Calculated properties

Within DFT-r2SCAN, orthorhombic Y<sub>3</sub>IrO<sub>7</sub> (space group #63) (remark: without LO-TO splitting) is found to have a maximum zone-center phonon frequency (no LO-TO splitting) of 745 cm⁻¹.

cubic TaHfWMo (space group #216) was studied in DFT-PBEsol (remark: without LO-TO splitting), where its maximum zone-center phonon frequency (no LO-TO splitting) equals 198 cm⁻¹.

Within rVV10, monoclinic Ga<sub>6</sub>Te<sub>3</sub>SeS<sub>2</sub> (space group #8) (remark: without LO-TO splitting) is found to have a maximum zone-center phonon frequency (no LO-TO splitting) of 296 cm⁻¹.

rhombohedral InAl<sub>3</sub>PSb<sub>3</sub> (space group #160) (uniaxial [11-20] strain of -2%) was studied in PET-OMAD-S+D3(BJ) (machine-learned potential) (remark: without LO-TO splitting), where its maximum zone-center phonon frequency (no LO-TO splitting) equals 426 cm⁻¹.

YCo2Ge2 (space group I4/mmm) was studied in AM05 (remark: without LO-TO splitting), where its maximum zone-center phonon frequency (no LO-TO splitting) equals 298 cm⁻¹.

tetragonal osmium(VIII) oxide (space group #121) (at 2 GPa) was studied in rVV10 (remark: without LO-TO splitting), where its maximum zone-center phonon frequency (no LO-TO splitting) equals 970 cm⁻¹.

orthorhombic Mg<sub>2</sub>SbO<sub>2</sub>(AsO<sub>4</sub>) (space group #63) was studied in DFT-r2SCAN (remark: without LO-TO splitting), where its maximum zone-center phonon frequency (no LO-TO splitting) equals 964 cm⁻¹.

Within SevenNet-l3i5 (machine-learned potential), FeRh2In (space group P4/mmm) (at 6 GPa) (remark: doubtful: it relaxed to a cell whose proportions differ from the given one's by over 8%; without LO-TO splitting) is found to have a maximum zone-center phonon frequency (no LO-TO splitting) of 206 cm⁻¹.

Within r2SCAN+rVV10, monoclinic Ag<sub>2</sub>HgGeTe<sub>3</sub>S (space group #8) (remark: without LO-TO splitting) is found to have a maximum zone-center phonon frequency (no LO-TO splitting) of 360 cm⁻¹.

Within DFT-PBEsol, tetragonal Nb<sub>2</sub>ReZn (space group #123) (remark: without LO-TO splitting) is found to have a maximum zone-center phonon frequency (no LO-TO splitting) of 234 cm⁻¹.

Within DFT-r2SCAN, monoclinic Na<sub>2</sub>AcLuS<sub>4</sub> (space group #10) (remark: without LO-TO splitting) is found to have a maximum zone-center phonon frequency (no LO-TO splitting) of 282 cm⁻¹.

trigonal Sc<sub>2</sub>S<sub>2</sub>Te (space group #164) was studied in DFT-r2SCAN (remark: without LO-TO splitting), where its maximum zone-center phonon frequency (no LO-TO splitting) equals 312 cm⁻¹.

Ti<sub>2</sub>ZnN MAX phase (uniaxial [1-100] strain of +2.4%) was studied in AM05 (remark: without LO-TO splitting), where its maximum zone-center phonon frequency (no LO-TO splitting) equals 639 cm⁻¹.

Within DFT-PBEsol, monoclinic potassium trithiotellurite (space group #9) (remark: without LO-TO splitting) is found to have a maximum zone-center phonon frequency (no LO-TO splitting) of 351 cm⁻¹. In experiments on K2TeS3 (P21/c), the highest zone-centre phonon is 371 cm⁻¹ (far-infrared spectroscopy).

Sr2Sc2O5 (space group P4/mmm) was studied in rigid-ion Morse (force field) (remark: without LO-TO splitting), where its maximum zone-center phonon frequency (no LO-TO splitting) equals 860 cm⁻¹.

Within PET-OMAD-S (machine-learned potential), orthorhombic Sc<sub>2</sub>AlN<sub>3</sub> (space group #36) (remark: without LO-TO splitting) is found to have a maximum zone-center phonon frequency (no LO-TO splitting) of 697 cm⁻¹.

tetragonal La<sub>4</sub>Si<sub>2</sub>O<sub>7</sub>S<sub>3</sub> (space group #141) was studied in DFT-r2SCAN (remark: without LO-TO splitting), where its maximum zone-center phonon frequency (no LO-TO splitting) equals 1012 cm⁻¹.

Within DFT-PBEsol, tetragonal BaSrSn<sub>2</sub>N<sub>4</sub> (space group #82) (uniaxial [110] strain of -0.5%) (remark: without LO-TO splitting) is found to have a maximum zone-center phonon frequency (no LO-TO splitting) of 655 cm⁻¹.

Within DFT-r2SCAN, monoclinic Bi<sub>3</sub>(O<sub>2</sub>)(PO<sub>4</sub>)<sub>3</sub> (space group #5) (remark: has imaginary modes; without LO-TO splitting) is found to have a maximum zone-center phonon frequency (no LO-TO splitting) of 1601 cm⁻¹.

tetragonal NiPtCu<sub>8</sub> (space group #83) was studied in DFT-r2SCAN (remark: without LO-TO splitting), where its maximum zone-center phonon frequency (no LO-TO splitting) equals 250 cm⁻¹.

Within DFT-r2SCAN, orthorhombic Ca<sub>3</sub>SnF<sub>2</sub> (space group #63) (remark: without LO-TO splitting) is found to have a maximum zone-center phonon frequency (no LO-TO splitting) of 407 cm⁻¹.

orthorhombic silver tetrathioarsenate (space group #31) was studied in PET-OMAD-S+D3(BJ) (machine-learned potential) (remark: without LO-TO splitting), where its maximum zone-center phonon frequency (no LO-TO splitting) equals 388 cm⁻¹.

Within DFT-PBEsol, tetragonal Ti<sub>4</sub>RhCo (space group #123) (remark: without LO-TO splitting) is found to have a maximum zone-center phonon frequency (no LO-TO splitting) of 338 cm⁻¹.

Within DFT-PBEsol, tetragonal Ti<sub>3</sub>Ni<sub>2</sub>Ga (space group #123) (remark: without LO-TO splitting) is found to have a maximum zone-center phonon frequency (no LO-TO splitting) of 276 cm⁻¹.

Within DFT-PBEsol, AuCd-type NbPt (uniaxial [001] strain of +1.6%) (remark: without LO-TO splitting) is found to have a maximum zone-center phonon frequency (no LO-TO splitting) of 212 cm⁻¹.

hexagonal CaZnPH (space group #186) was studied in MACE-MPA-0 (machine-learned potential) (remark: without LO-TO splitting), where its maximum zone-center phonon frequency (no LO-TO splitting) equals 1442 cm⁻¹.

tetragonal LuOsSi<sub>3</sub> (space group #107) (in the LaOsSi<sub>3</sub> lattice) was studied in MACE-MPA-0 (machine-learned potential) (remark: without LO-TO splitting), where its maximum zone-center phonon frequency (no LO-TO splitting) equals 375 cm⁻¹.

Sb2Al2NAs3 (space group P-4m2) was studied in SevenNet-l3i5 (machine-learned potential) (remark: without LO-TO splitting), where its maximum zone-center phonon frequency (no LO-TO splitting) equals 318 cm⁻¹.

Within PET-OMat-S (machine-learned potential), tetragonal Hf<sub>4</sub>NiAl (space group #97) (remark: without LO-TO splitting) is found to have a maximum zone-center phonon frequency (no LO-TO splitting) of 324 cm⁻¹.

Within DFT-r2SCAN, monoclinic Ti<sub>2</sub>Ge<sub>2</sub>O<sub>7</sub> (space group #12) (in the Ti<sub>2</sub>Si<sub>2</sub>O<sub>7</sub> lattice) (remark: doubtful: it relaxed to a cell whose proportions differ from the given one's by over 8%; without LO-TO splitting) is found to have a maximum zone-center phonon frequency (no LO-TO splitting) of 1107 cm⁻¹.

tetragonal MgCu<sub>2</sub>SnTe<sub>4</sub> (space group #82) was studied in PET-MAD-S 1.6 (machine-learned potential) (remark: without LO-TO splitting), where its maximum zone-center phonon frequency (no LO-TO splitting) equals 257 cm⁻¹.

rhombohedral OsBi<sub>6</sub>O<sub>12</sub> (space group #148) was studied in CHGNet 0.3.0 (machine-learned potential) (remark: without LO-TO splitting), where its maximum zone-center phonon frequency (no LO-TO splitting) equals 638 cm⁻¹.